First-principles data

With r2SCAN meta-GGA, we obtain for calcium gold phosphide (CaAu2P) (space group Cm) a principal EFG component Vzz at the Ca site of -0.39 ×10²¹ V/m², a quadrupole asymmetry parameter for calcium of 0.67, an unsigned quadrupole coupling constant (QCC) of Ca of 0.380 MHz, a Ca NQR frequency ν_NQR (highest line) of 0.078 MHz, a principal EFG component Vzz at the P site of 2.32 ×10²¹ V/m² and a quadrupole asymmetry parameter for phosphorus of 0.07.

Calculations on AgAsSe2 (space group R-3m) with r2SCAN+rVV10 yield a ΔHf of -0.10 eV/atom. Experiment gives AgAsSe2 (phase not stated) a formation enthalpy of -54.4 kJ/mol, or -0.141 eV/atom (298 K, EMF).

Calculations on the (101) surface plane of zinc silicate (Zn2SiO4) (space group I-42m) (terminated by O over Zn) with r2SCAN meta-GGA yield an outward shift δz of outer O atoms with respect to mid-slab of -0.04 Å.

With r2SCAN meta-GGA, we obtain for niobium gallium silicide (NbGaSi) (space group Cmcm) an atomic volume of 15.4 A^3/atom.

With r2SCAN meta-GGA, we obtain for a dilute P dopant in titanium iron germanide (TiFe6Ge6) (space group P6/mmm) (remark: it replaces Ge; with a chemical potential of 0.0 eV for the replaced atom) a ΔH_sol (elemental solute reference) of -0.39 eV.

With HSE06+BSE, we obtain for Ba2MgS2Br2 (space group I4/mmm) (+2% biaxial strain in the (100) plane, other dimensions held) a binding energy E_bind of the lowest momentum-direct exciton of 0.518 eV and a n at 589 nm including e–h interaction of 2.167.

Calculations on beryllium cadmium oxide (BeCd2O3) (space group Imm2) (-1.6% biaxial strain in the (001) plane) with HSE06 hybrid DFT yield a computed direct band gap of 1.945 eV, an energy difference ΔE with respect to the unstrained lattice of 2.421 meV per atom and an average of the two in-plane principal stresses (tension taken as positive) of -2.006 GPa.

With r2SCAN+rVV10, we obtain for Pm-3m HoMg(100) on Pnna GeAsSe(001) (remark: this method failed a lab check: work of separation) a work of separation of 3.94 J/m2.

Calculations on Bi2GeTe4 (space group R-3m) with r2SCAN+rVV10 yield a computed VBM–CBM gap of 0.79 eV. Experiment gives Bi2GeTe4 (R-3m) a band gap of 0.2 eV.

With r2SCAN meta-GGA, we obtain for calcium magnesium scandium selenide (Ca2MgScSe4) (space group P2/m) a free-carrier plasma frequency of 2.91 eV, an RMS Fermi velocity of 4.68 ×10⁵ m/s, a resistivity–mean free path product (ρλ) of 28.2 ×10⁻¹⁶ Ω m², a smallest intraband plasma frequency of 2.63 eV, a max. plasma freq. of 3.34 eV and an electrical resistivity times electron mean free path (ρ·λ) for transport along the best axis of 22.8 ×10⁻¹⁶ Ω m².

With r2SCAN+rVV10, we obtain for SnH3F9 (space group Cc) a first-neighbor distance r(H–F) of 0.99 Å, a shortest F–F distance of 1.40 Å and a first-neighbor distance r(Sn–F) of 1.89 Å.

With r2SCAN meta-GGA, we obtain for BaGe(AsO4)2 (space group C2/m) (at 600 K) an a-axis lattice thermal conductivity of a single 100 nm grain of 1.2 W/m-K, a lattice thermal conductivity κL of an individual 100 nm crystallite along the b axis of 1.9 W/m-K and an intragrain lattice thermal conductivity along c for a grain size of 100 nm of 0.99 W/m-K.

With DFT (PBEsol), we obtain for GeZr3C3Sn (space group Amm2) a frequency of the lowest Γ-point optical mode (negative values denote imaginary frequencies) of 35.43 cm⁻¹.

With r2SCAN meta-GGA, we obtain for lithium zinc fluorosulfate (LiZn(SO4)F) (space group Pnma) a distance to the convex hull of 0.0 meV per atom, a cohesion energy of 4.26 eV/atom and a ρ of 3.59 g cm⁻³.

Calculations on intermetallic RhCu (space group I4_1/amd) with optPBE-vdW (remark: without LO-TO splitting) yield a highest optical phonon frequency at Γ of 235 cm⁻¹.

Calculations on In2TeS4 (space group I4/m) with r2SCAN+rVV10 and r2SCAN yield a dimensionless Fröhlich coupling strength for electrons of 0.871, an electron polaron binding energy of 28 meV, an electron polaron mass of 0.35 m₀ and an effective longitudinal optical phonon frequency of 32 meV.

With r2SCAN meta-GGA, we obtain for a random alloy of Lu0.625Gd0.375TaO4 (space group P2/c) a ΔHf of -3.52 eV/atom.

With r2SCAN meta-GGA, we obtain for intermetallic Ti5Mo4Zn (space group P4/mmm) a DOS at EF of 1.38 per eV per atom.

Calculations on Mn5Ir (space group Cmmm) with r2SCAN + spin-orbit coupling yield a total spin magnetisation (μ₀M_spin) of 0.42 T.

With r2SCAN+rVV10 with HSE06 band edges, we obtain for P_i in fibrous red phosphorus (in the growth that favours it most) an E_form at the VBM (q = +2) of 0.55 eV, an E_form at the VBM (q = +1) of 0.18 eV, an E_form at the VBM (q = 0) of 1.28 eV and an E_form at the VBM (q = -1) of 2.40 eV.

With r2SCAN + spin-orbit coupling, we obtain for hole carriers in CuBS2 (space group I-42d) a (PF/τ)_max (300 K) of 25 ×10¹⁰ W/(m K² s), a (PF/τ)_max (600 K) of 52 ×10¹⁰ W/(m K² s) and a (PF/τ)_max (900 K) of 63 ×10¹⁰ W/(m K² s).

Calculations on zirconium niobium nitride (Zr3Nb3N4) (space group R32) with DFT (PBEsol) yield a frequency of the lowest Γ-point optical mode (negative values denote imaginary frequencies) of 152.8 cm⁻¹, a ρph(300 K) in the ab plane of 94.63 μΩ-cm, a c-axis electron-phonon resistivity at 300 K of 135.5 μΩ-cm, an electron-phonon coupling parameter of 0.813 and an electron mean free path at 300 K of 1.893 nm.

With r2SCAN meta-GGA, we obtain for intermetallic TiIr4Al3 (space group I4/mmm) an unscreened Drude plasma energy of 4.92 eV, an unscreened plasma energy (minimum over polarisation directions) of 2.96 eV, a lowest bulk plasmon energy of 21.27 eV, an absorptance averaged over the solar spectrum in the opaque limit of 48 %, a visible light transmission (VLT) through a 10 nm film of 25 % and a width of the hyperbolic region of 0.40 eV.

With SevenNet-l3i5 (machine-learned potential), we obtain for Y4Rh2Co2BC (space group I4/mmm) (-1% uniaxial strain along [001]) an energy difference ΔE with respect to the unstrained lattice of 1.964 meV per atom and a uniaxial stress σ (positive in tension) of -3.487 GPa.